Simulation summary

Task: estimate the r²SCAN result for intermetallic Ti₄AgBi (Cmmm).
Answer: elastic constant C11 174 GPa, elastic constant C12 74.2 GPa, elastic constant C13 54.1 GPa, elastic constant C22 125 GPa, elastic constant C23 100 GPa and elastic constant C33 195 GPa

Q: What does PBEsol give for BeMg4Se5 (I-4)?
A: The lowest Γ-point phonon frequency excluding acoustic modes (imaginary reported as negative) is 83.45 cm^-1, the average high-frequency dielectric constant is 5.084, the mean long-wavelength refractive index is 2.255 and the birefringence (n_e − n_o) is 0.003.

Task: estimate the r²SCAN result for Ir-193 Mossbauer data on intermetallic CoIr₈ (I4/mmm).
Answer: ⟨δ⟩ relative to Ir metal 0.20 mm/s

Q: What does r²SCAN give for Al₄ZnAs₄Se (R3m)?
A: The mean Bader charge on zinc atoms is 0.75 e, the mean Bader charge on aluminum atoms is 2.09 e, the mean Bader charge on arsenic atoms is -2.00 e and the mean Bader charge on selenium atoms is -1.10 e.

Q: What does r²SCAN give for intermetallic CaPdSn (P6̄2m)?
A: The product of resistivity and electron mean free path along the least favourable axis is 21.7 ×10⁻¹⁶ Ω m².

Q: What does r2SCAN+rVV10 give for AuGaSe2 (P42/m)?
A: The m_h (∥ ab) is 1.0 m0 and the m_h* (∥ c) is 0.44 m0.

Q: What does r²SCAN give for platinum digermanide (Fm3̄m) (in the PtSn₂ lattice)?
A: The lowest Γ-point phonon frequency excluding acoustic modes (imaginary reported as negative) is 71.69 cm^-1.

Task: estimate the r²SCAN result for intermetallic Ta₄Mn₅Al (P4/mmm).
Answer: EFG tensor eigenvalue V_zz for Al -0.76 ×10²¹ V/m², electric field gradient asymmetry η at the aluminum nucleus 0.00, magnitude of e²qQ/h at the Al site 2.69 MHz and highest nuclear quadrupole resonance frequency of aluminum 0.807 MHz

Task: estimate the r2SCAN+U result for AuIn₂PuO₈ (gold indium plutonium oxide) (C2/m).
Answer: mean Au Bader volume 17.0 Å^3, mean In Bader volume 12.2 Å^3, mean Pu Bader volume 13.0 Å^3 and mean O Bader volume 13.3 Å^3

Task: estimate the isotropic Eliashberg theory in r2SCAN result for Li3B4C4 (P2/m).
Answer: T_c (isotropic Migdal–Eliashberg) 29.1 K

Q: What does LAK give for Na3Sn2ClF6 (R-3c)?
A: The lattice parameter along the a axis is 5.700 Å and the unit-cell parameter c is 43.331 Å.
As measured, Na3Sn2ClF6 (R-3c) has a = 5.741, c = 43.503 Å (296 K, X-ray diffraction).

Q: What does HSE06 + spin-orbit coupling give for free holes in La₂MgZnS₅ (lanthanum magnesium zinc sulfide) (Cmc2₁)?
A: The Seebeck coefficient S at T = 300 K and doping concentration 1e+18 cm⁻³ is 477 uV/K, the Seebeck coefficient S at T = 300 K and doping concentration 1e+19 cm⁻³ is 285 uV/K, the Seebeck coefficient S at T = 300 K and doping concentration 1e+20 cm⁻³ is 140 uV/K and the Seebeck coefficient S at T = 300 K and doping concentration 1e+21 cm⁻³ is 49 uV/K.

Task: estimate the PBEsol result for Rb₂PdF₅ (rubidium palladium fluoride) (P4/mmm).
Answer: electronic DOS in a window of about ±0.2 eV centered on the Fermi energy 0.066 states/eV per atom

Q: What does r²SCAN give for intermetallic Y₅HfIr₆ (Cmmm)?
A: The hyperbolic spectral bandwidth Δ(ħω) is 0.00 eV and the average interband ε₂ between 800 and 2500 nm is 43.

Q: What does r²SCAN give for MgMoO₄·H₂O (P1̄)?
A: The elastic constant C24 is 0.0 GPa, the elastic constant C25 is 0.8 GPa, the elastic constant C26 is 17.2 GPa, the elastic constant C34 is -8.6 GPa, the elastic constant C35 is -11.8 GPa and the elastic constant C36 is 5.1 GPa.

Task: estimate the r2SCAN+rVV10 result for a-Hf–Sr–O–N (28.8 at.% Hf, 11.2 at.% Sr, 42.6 at.% O and 17.4 at.% N) (remark: a learned potential made the glass; this method failed its lab check; its conductivities tend to be low).
Answer: κ_AF(300 K) 0.694 W/m·K and thermal diffusivity D at T = 300 K 0.311 mm²/s

Q: What does r2SCAN, for the best-conducting or the mean polarisation give for Pt₂ZnGa₂Ge (platinum zinc gallium germanide) (Pnma) (remark: above a zero of ε1 at 2.89 eV that is too damped to count)?
A: The lowest plasmon energy for the most conductive or the average polarisation is 15.12 eV.

Task: estimate the HSE06 result for hydrogen at an interstitial site in Lu₂ZrO₅ (lutetium zirconium oxide) (Cmcm) (remark: further charges may be stable).
Answer: ε(+/-) − E_v 4.04 eV and E_c − ε(+/-) 1.76 eV

Q: What does r²SCAN give for Ir-193 Mossbauer data on intermetallic MgTi₅Ir₆ (Immm)?
A: The ⟨δ⟩ relative to Ir metal is 1.18 mm/s.

Task: estimate the r2SCAN+rVV10 result for Ga₂TaTe₅ (gallium tantalum telluride) (P1̄).
Answer: mass density 6.47 g/cc, energy relative to competing phases 61 meV atom⁻¹, cohesive energy E_c 3.70 eV atom⁻¹ and DOS(E_F) 0.27 per eV per atom

Q: What does r²SCAN give for B2 NiMn (Pm3̄m)?
A: The high-frequency edge of the phonon DOS is 287 cm^-1, the arithmetic mean of the phonon frequencies is 207 cm^-1, the Debye temperature θ_D from the average phonon frequency is 396 K, the widest phononic band gap is 0 cm^-1, the zero-point energy is 38.4 meV atom⁻¹ and the specific isochoric heat capacity c_v at T = 298 K is 0.403 J g⁻¹ K⁻¹.
In the lab, NiMn (L1_0, P4/mmm) shows a Debye temperature of 422 K (calorimetric, low-temperature specific heat).

Q: What does HSE06 give for CsRb2Au3Sb2 (R-3m)?
A: The theoretical minimum vertical gap between the valence and conduction bands is 1.64 eV, the bandgap calculated with spin–orbit coupling (SOC) is 1.44 eV and the theoretical minimum vertical band gap in the presence of SOC is 1.62 eV.

Q: What does r2SCAN+rVV10 give for a-GeSbSe (atomic ratio Ge:Sb:Se = 25:16:59) (remark: a learned potential made the glass; this method failed its lab check; its conductivities tend to be low)?
A: The k_AF (T = 600 K) is 0.160 W/m·K.

Q: What does r²SCAN give for Zn₂SiO₅ (Imm2)?
A: The rms vibrational amplitude of zinc along a single axis at T = 298 K is 0.092 Å, the rms vibrational amplitude of silicon along a single axis at T = 298 K is 0.078 Å and the rms vibrational amplitude of oxygen along a single axis at T = 298 K is 0.106 Å.

Q: What does r²SCAN give for intermetallic Mg₂PdAu₄ (I4/mmm)?
A: The atomic volume is 18.2 Å^3/atom.

Task: estimate the r²SCAN result for ordered SrPt₂Sb₀.₅As₁.₅ (P4̄m2).
Answer: mean Sr Bader volume 18.1 Å^3, mean Pt Bader volume 23.5 Å^3, mean Sb Bader volume 21.4 Å^3 and mean As Bader volume 19.0 Å^3

Q: What does r²SCAN give for Sc₂GeAs (R3̄m)?
A: The product of resistivity and electron mean free path along the least favourable axis is 50.1 ×10⁻¹⁶ Ω m².

Q: What does GFN1-xTB (tight binding) give for W2ZrS5Te (P3m1) (remark: doubtful: it relaxed to a cell whose proportions differ from the given one's by over 8%)?
A: The atomic volume is 18.6 Å^3/atom.

Task: estimate the r²SCAN result for a neutral vacancy on the iridium sublattice in intermetallic WMoIrRh (Pmmm) (supercell of 32 atoms).
Answer: electronic DOS in a window of about ±0.4 eV centered on the Fermi energy 0.615 states/eV per atom

Task: estimate the r²SCAN result for Ba₄Zn₄Ge₁₉ (barium zinc germanide) (R3c).
Answer: K_0 60 GPa

Task: estimate the r²SCAN result for intermetallic Ba₂In₁₅Bi₂ (R3̄m).
Answer: free-carrier plasma frequency 4.32 eV, rms band velocity at the Fermi level 6.79 ×10⁵ m/s, ρ·λ 19.3 ×10⁻¹⁶ Ω m², plasma frequency along the direction where it is lowest 4.08 eV, ω_p,max 4.76 eV and ρλ product along the best axis 16.5 ×10⁻¹⁶ Ω m²

Task: estimate the r²SCAN result for the (120) surface of CuMnS2 (Pna21).
Answer: work function 5.79 eV